rhombohedral bismuth orthoborate (BiBO₃) (R3) was studied in hybrid DFT (HSE06) (remark: without LO-TO splitting), where its top optical phonon equals 1225 cm⁻¹.

Within DFT (r2SCAN), tetragonal VNiN (P4/nmm) is found to have a volume of 9.4 Å³ per atom.

Within DFT (PBE), Na3VF6 (P21/c) is found to have a largest atomic moment of 1.51 μB, a magnetisation of 0.18 T and a lead of parallel spins over the best other order of 0.0 meV per magnetic atom.

Within r²SCAN+rVV10, orthorhombic Ni₂Te₂BrCl (Pmm2) is found to have a largest atomic moment of 0.49 μB, a magnetisation of 0.00 T, a size of the spin polarisation at Fermi level of 0.0 % and a lead of parallel spins over the best other order of -6 meV per magnetic atom.

Within DFT (LDA), tetragonal lanthanum dicarbide is found to have a density of states within about 0.2 eV of the Fermi level of 0.292 states/eV per atom and a mean Fermi velocity of 8.605 10⁵ m/s.

cubic CeCs₂I₆ (Fm3̄m) was studied in r²SCAN+rVV10, where its energy of formation equals -1.58 eV per atom.

Within DFT (PBE), FeTaO4 (P2/c) is found to have a density of 7.45 g/cm³ and a cohesive energy of 6.40 eV/atom.

Within HSE06+D3, hexagonal SnGe (P6₃mc) is found to have an energy of formation of 0.05 eV per atom.

Within r²SCAN+D4, rhombohedral IrLi₃As₆ (R3̄c) is found to have a net moment of 0.00 μB per atom.

When C (Fd-3m) is measured, the volume is 5.67 Å³/atom (diffraction). rhombohedral carbon (C) (R3̄m) was studied in DFT (LDA), where its volume equals 9.0 Å³ per atom.

Within DFT (r2SCAN), ScIrAs (Pnma) is found to have a volume of 16.4 Å³ per atom.

Within DFT (r2SCAN), Rh2InSn2 (P-3m1) is found to have a net moment of 0.00 μB per atom.

Within DFT (r2SCAN), cubic Cu₂TaTi (Fm3̄m) (with the lattice vectors of TiTaMo₂) is found to have a mean distance to the nearest neighbour of 2.760 Å and a mean distance from the Cu site to its 8 nearest neighbours of 2.760 Å.

hexagonal Os₃Mn₃Si₂P (P6̄2m) was studied in DFT (r2SCAN), where its volume equals 13.5 Å³ per atom.

Within DFT (LDA), tetragonal AlRu₂Nb (P4/mmm) is found to have an energy of formation of -0.56 eV per atom.

Within DD-r²SCANH with spin-orbit coupling, monoclinic Li₇Ge₂VO₁₀ (Cm) is found to have an excess of the least direct gap over the band gap by DD-r2SCANH of 0.07 eV.

YScTa2O8 (P2) was studied in DFT (PBE), where its shear modulus (Hill average) equals 55.95 GPa, its Young's modulus (Hill average) equals 149.1 GPa and its Poisson's ratio (Hill average) equals 0.333.

Within DFT (r2SCAN), tetragonal BiYLa (I4/mmm) is found to have a density of 7.33 g/cm³, an energy above competing phases of 21 meV/atom, a cohesive energy of 4.30 eV/atom and a states at Fermi level of 0.63 per eV per atom.

tetragonal K₂BaAg₂C₄N₄ (I4̄m2) was studied in DFT (r2SCAN), where its density equals 2.98 g/cm³, its energy above competing phases equals 520 meV/atom and its cohesive energy equals 4.54 eV/atom.

An ultrathin sheet of monoclinic Ge₂SiP₃ (Cm) (layer count 2) was studied in PBE+D3(BJ), where its cleavage energy equals 0.47 J/m².

Within DFT (PBE), hexagonal Ce₃Si₅P (P6̄2m) is found to have a calculated band gap of 0.00 eV.

Within PET-OMAD-S (machine-learned potential), rhombohedral Ti₂HfB₆ (R3̄m) is found to have a shear modulus (Hill average) of 227.4 GPa, a Young's modulus (Hill average) of 509.6 GPa, a highest zone-centre vibration of the computed cell of 877.7 cm⁻¹, an energy of mixing from TiB2 and HfB2 in the P6/mmm structure of 21.73 meV/atom, a Poisson's ratio (Hill average) of 0.121 and a longitudinal speed of sound in a polycrystal of 8.657 km/s.

K2Au2TeS (P-62m) was studied in DFT (PBE), where its net moment equals 0.00 μB per atom.

triclinic PdSe₂Br₆ (P1̄) was studied in r²SCAN+rVV10, where its calculated least direct gap equals 1.39 eV.

Within VASP (PBEsol with hybrid band edges), Ti-doped (10^20.52 cm⁻³) MoTe₂ alloyed with 20% MoSe₂ and grown at 800 °C with an anion share of 0.8 is found to have a log10 of the solubility per cm³ of 19.26 and a supersaturation of 0.580 eV.

Within DFT (PBEsol), TaNbC2 (P4/mmm) (1 + 1 superlattice) is found to have a density of 11.27 g/cm³, a mean distance to the nearest neighbour of 2.222 Å, a lattice constant a of 3.143 Å, a lattice constant c of 4.444 Å, a mean distance from Ta to its 6 nearest neighbours of 2.222 Å and a mean distance from Nb to its 6 nearest neighbours of 2.222 Å.

Within AM05, O3-TiNaO₂ is found to have a density of states within about 0.2 eV of the Fermi level of 0.479 states/eV per atom and a mean Fermi velocity of 3.239 10⁵ m/s.

Within PBE+D3(BJ), an ultrathin sheet of trigonal Pt₃Se₄Te₂ (P3m1) (layer count 2) is found to have a cleavage energy of 0.81 J/m².

orthorhombic SnPdAc (Imm2) was studied in r²SCAN, from the elastic constants, where its longitudinal sound speed of a polycrystal equals 3.30 km/s, its shear sound speed of a polycrystal equals 1.72 km/s and its Debye temperature from the elastic constants equals 190 K.

Within DFT (PBEsol), hexagonal Co₆WTi (P6̄m2) is found to have an energy of formation of -0.23 eV per atom.

Within DFT (PBE), Cr3Si-type OsNb₃ is found to have a bulk modulus of 226 GPa.

cubic Rb₄ClF₃ (Pm3̄m) was studied in DFT (PBE), where its mean electronic relative permittivity equals 2.096, its long-wavelength refractive index (mean over directions) equals 1.448 and its birefringence (extraordinary less ordinary index) equals 0.000.